Calculated properties

CdIBr [Pmc2_1]
functional: HSE06+D3
volume per atom: 35.9 Å³/atom

La2Pd3Zn14 [R-3m]
functional: r2SCAN
volume per atom: 16.5 Å³/atom

Mn3RhN antiperovskite
functional: r2SCAN
volume per atom: 12.1 Å³/atom
experiment: volume 12.19 Å³/atom (diffraction)

TaRuRhCu [P4mm]
functional: r2SCAN
volume per atom: 14.2 Å³/atom

lithia [Fm-3m]
functional: PBEsol
volume per atom: 8.0 Å³/atom
experiment: volume 8.19 Å³/atom (diffraction)

HfNbC2 [P-3m1]
functional: SevenNet-l3i5 (machine-learned potential)
volume per atom: 12.6 Å³/atom

hexagonal KW3O9 [P6/mmm]
functional: r2SCAN
volume per atom: 13.8 Å³/atom

Sr4Te3Se [Pm-3m]
functional: PET-OMAD-S (machine-learned potential)
volume per atom: 34.5 Å³/atom

Pb2WO5 [C2/m]
functional: r2SCAN
volume per atom: 17.6 Å³/atom

B1 scandium mononitride
functional: PBE
volume per atom: 11.5 Å³/atom
experiment: volume 10.94 Å³/atom (diffraction)

BaSr2 [I4/mmm]
functional: r2SCAN
volume per atom: 59.0 Å³/atom

Cs2LuInCl6 [R-3]
functional: r2SCAN+rVV10
volume per atom: 33.3 Å³/atom

CsCo2Cl5 [Cmmm]
functional: r2SCAN+U+rVV10
volume per atom: 22.9 Å³/atom

HfMnPd2 [Fm-3m]
functional: r2SCAN
volume per atom: 16.6 Å³/atom

NaCl-type strontium sulphide, +3.6% uniaxial strain along [111]
functional: PBEsol
volume per atom: 27.1 Å³/atom
experiment: unstrained SrS (Fm-3m): volume 27.27 Å³/atom (diffraction)

HfMnIr2 [Fm-3m]
functional: PBE
volume per atom: 16.1 Å³/atom